Calculated properties

KAg4Hg3F12 (Im-3) was studied in r²SCAN, where its energy above the hull (EAH) equals 68 meV atom⁻¹, its cohesive energy (E_coh) equals 2.73 eV atom⁻¹, its N(E_F) equals 0.29 per eV per atom, its bare Sommerfeld coefficient equals 13.8 mJ/(mol K²), its volumetric mass density equals 6.63 g/cm^3 and its formation energy per atom including spin-orbit coupling equals -1.509 eV atom⁻¹.
Measurements on CaC2 (I4/mmm) find a standard entropy of 69.96 J/(mol K) (298 K). Within r2SCAN, harmonic, monoclinic CaC2 (P2) is found to have an ω_upper/ω_lower of the lowest phonon gap (r2SCAN, 1 if none) of 1.26, a zero-point energy (r2SCAN) of 92.0 meV atom⁻¹ and a r2SCAN vibrational entropy at 298 K of 57.0 J/(mol K).
Experimentally, CaCl2 (Pnnm) has a heat capacity of 72.9 J/(mol K) (298.15 K, evaluated compilation) and a standard entropy of 108.4 J/(mol K) (298.15 K, evaluated compilation). cubic CaCl2 (Fm-3m) was studied in r²SCAN, where its lowest ω_opt(Γ) (< 0 if imaginary) equals 161.2 1/cm, its Grüneisen parameter at 300 K equals 2.081, its constant-pressure heat capacity (Cp) at 300 K equals 74.52 J/(mol K) and its S_298.15 equals 105.18 J/(mol K).
Within r²SCAN, matlockite-type PbBrF is found to have a constant-volume heat capacity at 50 K of 37.2 J/(mol K), a constant-volume heat capacity at 100 K of 57.6 J/(mol K), a constant-volume heat capacity at 200 K of 69.3 J/(mol K), a constant-volume heat capacity at 298 K of 72.3 J/(mol K), a constant-volume heat capacity at 600 K of 74.1 J/(mol K) and a constant-volume heat capacity at 1000 K of 74.7 J/(mol K).
Mn4Zn2CN (P-3m1) was studied in r²SCAN, where its energy above the hull (EAH) equals 44 meV atom⁻¹, its cohesive energy (E_coh) equals 3.75 eV atom⁻¹, its N(E_F) equals 0.53 per eV per atom, its bare Sommerfeld coefficient equals 10.00 mJ/(mol K²) and its volumetric mass density equals 6.75 g/cm^3.
Within r2SCAN+rVV10, CdIn2GeAs4 (I-42m) is found to have a constant-volume heat capacity at 50 K of 71.2 J/(mol K), a constant-volume heat capacity at 100 K of 132.8 J/(mol K), a constant-volume heat capacity at 200 K of 176.8 J/(mol K), a constant-volume heat capacity at 298 K of 188.8 J/(mol K), a constant-volume heat capacity at 600 K of 196.8 J/(mol K) and a constant-volume heat capacity at 1000 K of 198.4 J/(mol K).
Within r²SCAN, ScZr6N8 (Fm-3m) is found to have a phonon entropy at 50 K of 10 J/(mol K), a phonon entropy at 100 K of 52 J/(mol K), a phonon entropy at 200 K of 164 J/(mol K), a phonon entropy at 298 K of 266 J/(mol K), a phonon entropy at 600 K of 492 J/(mol K) and a phonon entropy at 1000 K of 675 J/(mol K).
monoclinic Sn3GaPt2Sr2 (Cm) was studied in r²SCAN, where its energy above the hull (EAH) equals 28 meV atom⁻¹, its cohesive energy (E_coh) equals 4.24 eV atom⁻¹, its N(E_F) equals 0.36 per eV per atom, its bare Sommerfeld coefficient equals 6.72 mJ/(mol K²), its volumetric mass density equals 8.47 g/cm^3 and its formation energy per atom including spin-orbit coupling equals -0.776 eV atom⁻¹.
Within r²SCAN, triclinic CuAgTl2F8 (P-1) is found to have an energy above the hull (EAH) of 70 meV atom⁻¹, a cohesive energy (E_coh) of 3.27 eV atom⁻¹, a N(E_F) of 0.13 per eV per atom, a bare Sommerfeld coefficient of 3.8 mJ/(mol K²), a volumetric mass density of 7.08 g/cm^3 and a formation energy per atom including spin-orbit coupling of -1.745 eV atom⁻¹.
monoclinic MgSrGe2O6 (C2/c) was studied in r²SCAN, where its phonon entropy at 50 K equals 10 J/(mol K), its phonon entropy at 100 K equals 43 J/(mol K), its phonon entropy at 200 K equals 120 J/(mol K), its phonon entropy at 298 K equals 186 J/(mol K), its phonon entropy at 600 K equals 333 J/(mol K) and its phonon entropy at 1000 K equals 453 J/(mol K).
Within r2SCAN+U, quasi-harmonic to first order, at constant pressure, with the electrons' part, if any, MgRh2TiO6 (R3) is found to have a C_p(300 K) from r2SCAN+U of 186 J/(mol K).
In experiments on CoSbS (Pmn21), the density is 6.89 g/cm³ (costibite, calculated from cell, X-ray). Within r²SCAN, costibite CoSbS is found to have an energy above the hull (EAH) of 10 meV atom⁻¹, a cohesive energy (E_coh) of 3.77 eV atom⁻¹, a N(E_F) of 0.04 per eV per atom, a bare Sommerfeld coefficient of 0.30 mJ/(mol K²), a volumetric mass density of 6.92 g/cm^3 and a formation energy per atom including spin-orbit coupling of -0.358 eV atom⁻¹.
Measurements on LiGaS2 (Pna21) find a heat capacity of 90.08 J/(mol K) (300 K, DSC). LiGaS2 (Pna21) was studied in r²SCAN, where its constant-volume heat capacity at 50 K equals 17.6 J/(mol K), its constant-volume heat capacity at 100 K equals 42.0 J/(mol K), its constant-volume heat capacity at 200 K equals 74.0 J/(mol K), its constant-volume heat capacity at 298 K equals 86.4 J/(mol K), its constant-volume heat capacity at 600 K equals 96.0 J/(mol K) and its constant-volume heat capacity at 1000 K equals 98.4 J/(mol K).
Within r²SCAN, tetragonal Pt3Co (P4/mmm) is found to have an energy above the hull (EAH) of 23 meV atom⁻¹, a cohesive energy (E_coh) of 5.55 eV atom⁻¹, a N(E_F) of 0.77 per eV per atom, a bare Sommerfeld coefficient of 7.20 mJ/(mol K²), a volumetric mass density of 18.67 g/cm^3 and a formation energy per atom including spin-orbit coupling of -0.099 eV atom⁻¹.
Cu4Mn13Al11Te32 (P-4) was studied in r2SCAN+rVV10, harmonic, where its ω_upper/ω_lower of the lowest phonon gap (r2SCAN, 1 if none) equals 1.09, its zero-point energy (r2SCAN) equals 27.3 meV atom⁻¹ and its r2SCAN vibrational entropy at 298 K equals 2388 J/(mol K).
Within r²SCAN, monoclinic Pt5Pd5Ti2 (C2/m) is found to have an energy above the hull (EAH) of 6 meV atom⁻¹, a cohesive energy (E_coh) of 5.46 eV atom⁻¹, a N(E_F) of 0.73 per eV per atom, a bare Sommerfeld coefficient of 20.6 mJ/(mol K²), a volumetric mass density of 14.81 g/cm^3 and a formation energy per atom including spin-orbit coupling of -0.589 eV atom⁻¹.
orthorhombic RhCo (Amm2) was studied in PBEsol+DMFT, where its Sommerfeld parameter γ equals 19.910 mJ/(mol K²).
Within r2SCAN+U, orthorhombic CoBi3O7 (Ama2) is found to have a constant-volume heat capacity at 50 K of 47 J/(mol K), a constant-volume heat capacity at 100 K of 102 J/(mol K), a constant-volume heat capacity at 200 K of 183 J/(mol K), a constant-volume heat capacity at 298 K of 222 J/(mol K), a constant-volume heat capacity at 600 K of 260 J/(mol K) and a constant-volume heat capacity at 1000 K of 268 J/(mol K).
Within PBEsol+DMFT, monoclinic Ni2B (C2/m) is found to have a Sommerfeld parameter γ of 3.732 mJ/(mol K²).
Within r²SCAN, Sc2PtSi2 (P4/mbm) is found to have an energy above the hull (EAH) of 2 meV atom⁻¹, a cohesive energy (E_coh) of 5.73 eV atom⁻¹, a N(E_F) of 0.37 per eV per atom, a bare Sommerfeld coefficient of 4.40 mJ/(mol K²), a volumetric mass density of 6.77 g/cm^3 and a formation energy per atom including spin-orbit coupling of -1.116 eV atom⁻¹.
tetragonal Zn2CuPt2NiTi2 (P-4m2) was studied in r²SCAN, where its energy above the hull (EAH) equals 40 meV atom⁻¹, its cohesive energy (E_coh) equals 4.62 eV atom⁻¹, its N(E_F) equals 0.53 per eV per atom, its bare Sommerfeld coefficient equals 10.00 mJ/(mol K²), its volumetric mass density equals 11.01 g/cm^3 and its formation energy per atom including spin-orbit coupling equals -0.588 eV atom⁻¹.
Experimentally, Lu5Si3 (P63/mcm) has a density of 8.884 g/cm³ (X-ray). Within r²SCAN, hexagonal Lu5Si3 (P6_3/mcm) is found to have an energy above the hull (EAH) of 0.0 meV atom⁻¹, a cohesive energy (E_coh) of 5.22 eV atom⁻¹, a N(E_F) of 0.46 per eV per atom, a bare Sommerfeld coefficient of 8.64 mJ/(mol K²) and a volumetric mass density of 8.95 g/cm^3.
tetragonal In2Co (I4/mcm) was studied in PBEsol+DMFT, where its Sommerfeld parameter γ equals 6.219 mJ/(mol K²).
Within r2SCAN, harmonic, tetragonal InLu2Si2 (P4/mbm) is found to have an ω_upper/ω_lower of the lowest phonon gap (r2SCAN, 1 if none) of 1.65, a zero-point energy (r2SCAN) of 31.8 meV atom⁻¹ and a r2SCAN vibrational entropy at 298 K of 175.0 J/(mol K).
Within PBEsol+DMFT, tetragonal CuTl2Cl2Br2 (I4/mmm) is found to have a Sommerfeld parameter γ of 14.462 mJ/(mol K²).
cubic NiCo7 (Fm-3m) was studied in r²SCAN, where its energy above the hull (EAH) equals 17 meV atom⁻¹, its cohesive energy (E_coh) equals 4.71 eV atom⁻¹, its N(E_F) equals 0.77 per eV per atom, its bare Sommerfeld coefficient equals 14.56 mJ/(mol K²) and its volumetric mass density equals 9.09 g/cm^3.
monoclinic Zn2Ba (C2/m) was studied in r²SCAN, where its energy above the hull (EAH) equals 13 meV atom⁻¹, its cohesive energy (E_coh) equals 1.87 eV atom⁻¹, its N(E_F) equals 0.43 per eV per atom, its bare Sommerfeld coefficient equals 3.03 mJ/(mol K²) and its volumetric mass density equals 5.26 g/cm^3.
tetragonal MnK3H5 (I4/mcm) was studied in r²SCAN, where its phonon entropy at 50 K equals 28.8 J/(mol K), its phonon entropy at 100 K equals 81.0 J/(mol K), its phonon entropy at 200 K equals 160.2 J/(mol K), its phonon entropy at 298 K equals 218.7 J/(mol K), its phonon entropy at 600 K equals 342.9 J/(mol K) and its phonon entropy at 1000 K equals 446.4 J/(mol K).
non-crystalline Co74P18Zr8 was studied in r²SCAN (remark: a learned potential made the glass), where its S_vib at T = 300 K equals 3.48 k_B per atom and its phonon zero-point energy equals 39.1 meV atom⁻¹.
Within r2SCAN+rVV10, amorphous Hf52Al48 oxynitride with 50% N (remark: a learned potential made the glass) is found to have a S_vib at T = 300 K of 2.08 k_B per atom and a phonon zero-point energy of 78.7 meV atom⁻¹.
Within r²SCAN, YMg2Al6 (P6/mmm) is found to have an energy above the hull (EAH) of 85 meV atom⁻¹, a cohesive energy (E_coh) of 3.36 eV atom⁻¹, a N(E_F) of 0.37 per eV per atom, a bare Sommerfeld coefficient of 7.74 mJ/(mol K²) and a volumetric mass density of 2.85 g/cm^3.
tetragonal NiAlP (I4/mmm) was studied in PBEsol+DMFT, where its Sommerfeld parameter γ equals 3.099 mJ/(mol K²).